formula & symmetry & system & observed & functional & remark & result \\
\hline
monoclinic YMg$_{14}$Ti & Pm, No. 6 & - & - & r²SCAN & - & field gradient Vzz (Y) -1.97 ×10²¹ V/m²; field gradient's asymmetry (Y) 0.07; field gradient Vzz (Ti) 1.75 ×10²¹ V/m²; field gradient's asymmetry (Ti) 0.92; quadrupole coupling size (Ti) 10.5 MHz; highest NQR line (Ti) 2.04 MHz \\
tetragonal ordered NiSe$_{0.5}$S$_{0.5}$ & I$\bar{4}$2d, No. 122 & - & - & HSE06 & - & sizes of the largest moments within atomic spheres (Ni) 1.44 μB; sizes of the largest moments within atomic spheres (Se) 0.21 μB; sizes of the largest moments within atomic spheres (S) 0.17 μB \\
downeyite (SeO$_2$) & - & (2 0 1) surface plane, outermost layer O, subsurface Se, from the bulk band edges & - & HSE06 & - & surface electron affinity 3.3 eV \\
monoclinic Ca$_3$Pd$_2$Si$_4$ & C2/m, No. 12 & - & - & r²SCAN & - & mean interband ε2 from 800 to 2500 nm 23 \\
tetragonal strontium lead zinc fluoride SrPbZn2F8 & I-4 & - & - & r²SCAN & - & electrons per atom (filled shells, F 2p) 5.7; band centre from the valence band top (filled shells, F 2p) -2.69 eV \\
tetragonal Sr$_4$BaZn & P4/mmm, No. 123 & - & - & r²SCAN & - & lattice constant a 4.074 Å; lattice constant c 17.40 Å; density 3.182 g/cm³; mean distance to the nearest neighbour 3.746 Å; mean distance from Ba to its 12 nearest neighbours 4.387 Å \\
monoclinic MoO$_3$ & Cc, No. 9 & - & MoO3 (Pnma): band gap 2.8 eV (powder, diffuse reflectance) & HSE06 & - & calculated band gap 3.4 eV \\
tetragonal Sc$_2$ZrAlO & P4/mmm, No. 123 & - & - & r²SCAN & - & colour CIELAB (L*) 80; colour CIELAB (a*) -1; colour CIELAB (b*) 2; colour CIELAB (C*) 3 \\
monoclinic K$_2$EuO$_3$ & C2/c, No. 15 & - & - & r²SCAN & - & energy above hull 49 meV/atom; cohesive energy 4.12 eV/atom; density 4.47 g/cm³ \\
orthorhombic ZnGeAsP & I2$_1$2$_1$2$_1$, No. 24 & at 300 K & - & r²SCAN & - & frequency below which heat is carried in 100 nm grains (50%) 70 cm-1; frequency below which heat is carried in 100 nm grains (90%) 151 cm-1 \\
rhombohedral B$_2$Al$_3$P$_2$As$_3$ & R3m, No. 160 & - & - & rSCAN & - & formation energy -0.3 eV/atom \\
orthorhombic Sr$_3$Fe$_2$CmO$_8$ & Amm2, No. 38 & - & - & r2SCAN+U & - & mean Bader charge (Sr) 1.59 e; mean Bader charge (Fe) 1.92 e; mean Bader charge (Cm) 2.08 e; mean Bader charge (O) -1.34 e \\
Si2CN4 & Aea2 & Sn substituting for C, 1 in 4 & - & r²SCAN & - & substitution energy 4.0 eV \\
C6H18Cl2N18O4Zn & P3 & - & - & r2SCAN+rVV10 & - & electron density of states mass 5.3 m_e; effective density of conduction states at 300 K 3.1e+20 per cm³; distance to the next conduction band 0.06 eV; hole mass 8.5 m_e; hole density of states mass 16 m_e; effective density of valence states at 300 K 1.6e+21 per cm³ \\
tetragonal FeIrAl$_2$(3 0 1) slab & I4/mmm, No. 139 & - & - & r²SCAN & - & surface energy 2.2 J/m2 \\
monoclinic NbWSe$_4$ & Cm, No. 8 & on the lattice of NbWTe4 & - & r2SCAN+rVV10 & without LO-TO splitting & highest zone-center phonon 271 cm-1 \\
tetragonal YAgGe$_2$ & P4/mmm, No. 123 & - & - & r²SCAN & - & field gradient Vzz (Y) -0.55 ×10²¹ V/m²; field gradient's asymmetry (Y) 0.00; field gradient Vzz (Ag) -0.47 ×10²¹ V/m²; field gradient's asymmetry (Ag) 0.00; field gradient Vzz (Ge) 14.5 ×10²¹ V/m²; field gradient's asymmetry (Ge) 0.58 \\
orthorhombic Sr$_2$Ir$_5$Ga$_4$ & Fmmm, No. 69 & - & - & r²SCAN & - & quadrupole coupling size (Ga) 45.6 MHz; highest NQR line (Ga) 24.6 MHz \\
cubic ordered Mg$_{0.75}$Zn$_{0.25}$O & Pm$\bar{3}$m, No. 221 & - & - & r2SCAN+rVV10 & - & density 4.49 g/cm³; energy above competing phases 17 meV/atom; cohesive energy 4.98 eV/atom \\
tetragonal In$_2$SnS & I$\bar{4}$2d, No. 122 & +1.5% uniaxial strain along [110] & - & r²SCAN & without LO-TO splitting & highest zone-center phonon 223 cm-1 \\
orthorhombic Sc$_5$Pt$_6$Sn & Immm, No. 71 & - & - & r²SCAN & - & resistivity times mean free path along worst axis 18.7 ×10⁻¹⁶ Ω m² \\
monoclinic PdSO$_4$ & C2/c, No. 15 & H$_{\mathrm{i}}$ & - & r2SCAN with HSE06 band edges & - & unpaired electrons (charge +1) 0.00; unpaired electrons (charge 0) 1; unpaired electrons (charge -1) 0.00 \\
Ca3GeO & Pnma & electrons & - & HSE06 with spin–orbit coupling & - & Seebeck coefficient at 900 K (doping 1e+18 per cm³) -297 μV/K; Seebeck coefficient at 900 K (doping 1e+19 per cm³) -333 μV/K; Seebeck coefficient at 900 K (doping 1e+20 per cm³) -162 μV/K \\
Ir(110)/1L-MoTe$_2$ & - & - & - & r2SCAN+rVV10 & - & unrelaxed work of separation 1.761 J/m²; spacing 2.37 Å; work function of the contact 4.967 eV \\
Ruddlesden–Popper Ba$_3$Zr$_2$O$_7$ & - & at 300 K & - & r²SCAN & - & lattice thermal conductivity within one 100 nm grain (a) 3.2 W/(m K); lattice thermal conductivity within one 100 nm grain (b) 3.2 W/(m K); lattice thermal conductivity within one 100 nm grain (c) 1.5 W/(m K) \\
trigonal Ti$_3$FeCo$_2$ & P$\bar{3}$m1, No. 164 & - & - & r²SCAN & - & states at the Fermi level 0.48 per eV per atom \\
monoclinic C$_5$H$_5$BBrF$_4$N & C2/c, No. 15 & - & - & r2SCAN+rVV10 & - & gap slope with pressure 24.5 meV/GPa; calculated gap slope with log volume -0.38 eV; calculated least direct gap slope with log volume -0.41 eV; hydrostatic bulk modulus 15.6 GPa \\
trigonal CaMnZnP$_2$ & P3m1, No. 156 & - & - & r²SCAN & - & shear modulus 49 GPa; Young's modulus 118 GPa \\
Ba2LaIn2Sb4 & C2/m & - & - & r2SCAN+rVV10 & - & field gradient Vzz (Ba) 1.46 ×10²¹ V/m²; field gradient's asymmetry (Ba) 0.63; quadrupole coupling size (Ba) 8.35 MHz; highest NQR line (Ba) 4.44 MHz; field gradient Vzz (La) 6.95 ×10²¹ V/m²; field gradient's asymmetry (La) 0.26 \\
C18H10F4N2O5Zn & P-1 & - & - & r2SCAN+rVV10 & - & nearest neighbours (Zn–O) 2.01 Å \\
cubic Li$_2$RhGa & F$\bar{4}$3m, No. 216 & - & - & a learned potential, quasi-harmonic to first order, on a structure that the potential relaxed and DFT didn't & - & mean linear thermal expansion at 300 K by a learned potential 15.2 10⁻⁶/K; mean linear thermal expansion from 300 to 1000 K by a learned potential 16.8 10⁻⁶/K; mean Grüneisen parameter at 300 K by a learned potential 1.42; thermal pressure coefficient at 300 K by a learned potential 3.86 MPa/K; thermal expansion along a at 300 K by a learned potential 15.2 10⁻⁶/K; thermal expansion along b at 300 K by a learned potential 15.2 10⁻⁶/K \\
tetragonal Na$_2$Ti$_2$As$_2$O & I4/mmm, No. 139 & - & - & r2SCAN shifted to the HSE06 gap & - & calculated onset above band gap 0.19 eV; onset of direct absorption at 10 per μm 0.61 eV; direct absorption at 589 nm 28 per μm; efficiency of an ideal solar cell 0.5 μm thick by direct absorption 4.7 % \\